{"formula": "Ba₂Au₅Ga₃", "sg": "P-4m2, No. 115", "xc": "r²SCAN", "distance to the convex hull [meV per atom]": 53, "cohesion energy [eV atom⁻¹]": 3.55, "Fermi-level density of states [per eV per atom]": 0.33, "Sommerfeld parameter γ from the bare DOS at EF [mJ/(mol K²)]": 7.7, "ρ_calc [g/cc]": 10.47, "ΔEf with SOC [eV atom⁻¹]": -0.577}
{"formula": "Rb₈In₁₁", "sg": "R-3c, No. 167", "xc": "r²SCAN", "distance to the convex hull [meV per atom]": 0.0, "cohesion energy [eV atom⁻¹]": 1.97, "Fermi-level density of states [per eV per atom]": 0.24, "Sommerfeld parameter γ from the bare DOS at EF [mJ/(mol K²)]": 10.6, "ρ_calc [g/cc]": 3.98}
{"formula": "MgMoCl6", "sg": "R-3", "xc": "PBEsol+DMFT", "Sommerfeld coefficient [mJ/(mol K²)]": 98.80}
{"formula": "amorphous Sn10Si5S85", "xc": "r2SCAN+rVV10", "remark": "a learned potential made the glass", "vibrational entropy (300 K) [k_B per atom]": 3.85, "zero-point energy (ZPE) [meV per atom]": 42.8}
{"formula": "Ni12In2AlGa", "sg": "I4/mmm", "case": "-2.4% biaxial strain in the (001) plane, other dimensions held", "xc": "PBEsol+DMFT", "Sommerfeld coefficient [mJ/(mol K²)]": 82.16}
{"formula": "CaAg₉Sn₂", "sg": "R-3m, No. 166", "xc": "r²SCAN", "distance to the convex hull [meV per atom]": 107, "cohesion energy [eV atom⁻¹]": 2.90, "Fermi-level density of states [per eV per atom]": 0.34, "Sommerfeld parameter γ from the bare DOS at EF [mJ/(mol K²)]": 9.6, "ρ_calc [g/cc]": 8.46, "ΔEf with SOC [eV atom⁻¹]": -0.033}
{"formula": "HgPdP₂O₇", "sg": "C2/c, No. 15", "xc": "r²SCAN", "vibrational entropy at 50 K [J/(mol K)]": 32, "vibrational entropy at 100 K [J/(mol K)]": 77, "vibrational entropy at 200 K [J/(mol K)]": 156, "vibrational entropy at 298 K [J/(mol K)]": 222, "vibrational entropy at 600 K [J/(mol K)]": 370, "vibrational entropy at 1000 K [J/(mol K)]": 498}
{"formula": "4H-BaRuO₃", "xc": "r²SCAN", "CV,m at 50 K [J/(mol K)]": 22.0, "CV,m at 100 K [J/(mol K)]": 50.0, "CV,m at 200 K [J/(mol K)]": 85.5, "CV,m at 298 K [J/(mol K)]": 102.5, "CV,m at 600 K [J/(mol K)]": 118.0, "CV,m at 1000 K [J/(mol K)]": 122.5}
{"formula": "Ti5Co", "sg": "P4/mmm", "xc": "PBEsol+DMFT", "Sommerfeld coefficient [mJ/(mol K²)]": 23.628}
{"formula": "SrTiO3", "sg": "P21/m", "xc": "r²SCAN", "CV,m at 50 K [J/(mol K)]": 17.5, "CV,m at 100 K [J/(mol K)]": 44.0, "CV,m at 200 K [J/(mol K)]": 78.5, "CV,m at 298 K [J/(mol K)]": 96.5, "CV,m at 600 K [J/(mol K)]": 115.5, "CV,m at 1000 K [J/(mol K)]": 121.0, "experiment": "SrTiO3 (Pm-3m): heat capacity = 98.5 J/(mol K) (300 K, tabulated as constant-volume specific heat)"}
{"formula": "Ba₂Zn₄Al₃Sn", "sg": "P-4m2, No. 115", "xc": "r²SCAN", "distance to the convex hull [meV per atom]": 74, "cohesion energy [eV atom⁻¹]": 2.69, "Fermi-level density of states [per eV per atom]": 0.40, "Sommerfeld parameter γ from the bare DOS at EF [mJ/(mol K²)]": 9.4, "ρ_calc [g/cc]": 5.26, "ΔEf with SOC [eV atom⁻¹]": -0.293}
{"formula": "Cu3Se4", "sg": "C2/m", "xc": "r²SCAN", "distance to the convex hull [meV per atom]": 78, "cohesion energy [eV atom⁻¹]": 3.21, "Fermi-level density of states [per eV per atom]": 0.53, "Sommerfeld parameter γ from the bare DOS at EF [mJ/(mol K²)]": 8.75, "ρ_calc [g/cc]": 6.45}
{"formula": "FePdN₂", "sg": "I-42d, No. 122", "xc": "PBEsol+DMFT", "Sommerfeld coefficient [mJ/(mol K²)]": 9.248}
{"formula": "NiAl₃", "sg": "Pmmm, No. 47", "case": "-2.4% equibiaxial strain in (010)", "xc": "PBEsol+DMFT", "Sommerfeld coefficient [mJ/(mol K²)]": 4.060}
{"formula": "Ac₃I₂O₁₀", "sg": "I4/mmm, No. 139", "xc": "r²SCAN", "distance to the convex hull [meV per atom]": 0.0, "cohesion energy [eV atom⁻¹]": 4.92, "Fermi-level density of states [per eV per atom]": 0.12, "Sommerfeld parameter γ from the bare DOS at EF [mJ/(mol K²)]": 4.3, "ρ_calc [g/cc]": 7.94, "ΔEf with SOC [eV atom⁻¹]": -2.133}
{"formula": "cubic SnTe", "xc": "r2SCAN+rVV10", "mean atomic volume Vat (T = 300 K) [A^3/atom]": 32.40, "density at 300 K [g/cc]": 6.31, "static-lattice bulk modulus [GPa]": 46, "modulus of hydrostatic compression at a temperature of 0 K [GPa]": 46, "modulus of hydrostatic compression at a temperature of 300 K [GPa]": 43, "isobaric heat capacity at 300 K [J/(mol K)]": 52.2, "experiment": "volume = 31.45 Å³/atom (diffraction), density = 6.45 g/cm³ (298 K), bulk modulus = 45.7 GPa (cubic, single crystal, 80 K, from single-crystal elastic constants), heat capacity = 12.422 cal/(mol K) (298 K)"}
{"formula": "NbSiAs", "sg": "P4/nmm, No. 129", "xc": "PBEsol+DMFT", "Sommerfeld coefficient [mJ/(mol K²)]": 1.227}
{"formula": "Y₂AgSn", "sg": "Fm-3m, No. 225", "xc": "r²SCAN", "lowest optical-branch frequency at the BZ center (negative for an imaginary mode) [cm-1]": 72.53, "orientation-averaged linear thermal expansion coefficient αL(300 K) [×10⁻⁶ K⁻¹]": 13.20, "mean Gruneisen parameter ⟨γ⟩ (300 K)": 1.721, "molar heat capacity at constant pressure and 300 K [J/(mol K)]": 101.72, "298.15 K entropy [J/(mol K)]": 186.60}
{"formula": "Ba₄AgAl", "sg": "P4/mmm, No. 123", "xc": "r2SCAN+rVV10", "distance to the convex hull [meV per atom]": 35, "cohesion energy [eV atom⁻¹]": 2.77, "Fermi-level density of states [per eV per atom]": 0.73, "Sommerfeld parameter γ from the bare DOS at EF [mJ/(mol K²)]": 10.38, "ρ_calc [g/cc]": 4.32}
{"formula": "Cu-alloyed FeSn (Cu site fraction 3/12 on the Fe sublattice)", "xc": "r²SCAN", "relative volume change upon formation from the pure elements [%]": -5.53, "heat of formation [eV/atom]": 0.0367, "energy relative to the lowest-energy decomposition products [eV/atom]": 0.050}
{"formula": "Ca₂Pd₅Cu₂In", "sg": "P4/mbm, No. 127", "xc": "r²SCAN", "distance to the convex hull [meV per atom]": 0.0, "cohesion energy [eV atom⁻¹]": 4.05, "Fermi-level density of states [per eV per atom]": 0.35, "Sommerfeld parameter γ from the bare DOS at EF [mJ/(mol K²)]": 8.2, "ρ_calc [g/cc]": 8.23}
{"formula": "Rh₂IrZn₉", "sg": "P-1, No. 2", "xc": "r²SCAN", "distance to the convex hull [meV per atom]": 94, "cohesion energy [eV atom⁻¹]": 2.86, "Fermi-level density of states [per eV per atom]": 0.36, "Sommerfeld parameter γ from the bare DOS at EF [mJ/(mol K²)]": 10.3, "ρ_calc [g/cc]": 9.95, "ΔEf with SOC [eV atom⁻¹]": -0.252}
{"formula": "Ti₃MoGa₂", "sg": "Cmmm, No. 65", "xc": "r²SCAN", "distance to the convex hull [meV per atom]": 0.0, "cohesion energy [eV atom⁻¹]": 4.71, "Fermi-level density of states [per eV per atom]": 0.29, "Sommerfeld parameter γ from the bare DOS at EF [mJ/(mol K²)]": 4.14, "ρ_calc [g/cc]": 6.73}
{"formula": "Li₃CeTh₂Se₆", "sg": "C2/m, No. 12", "xc": "r²SCAN", "distance to the convex hull [meV per atom]": 72, "cohesion energy [eV atom⁻¹]": 4.74, "Fermi-level density of states [per eV per atom]": 0.62, "Sommerfeld parameter γ from the bare DOS at EF [mJ/(mol K²)]": 17.4, "ρ_calc [g/cc]": 6.17, "ΔEf with SOC [eV atom⁻¹]": -1.755}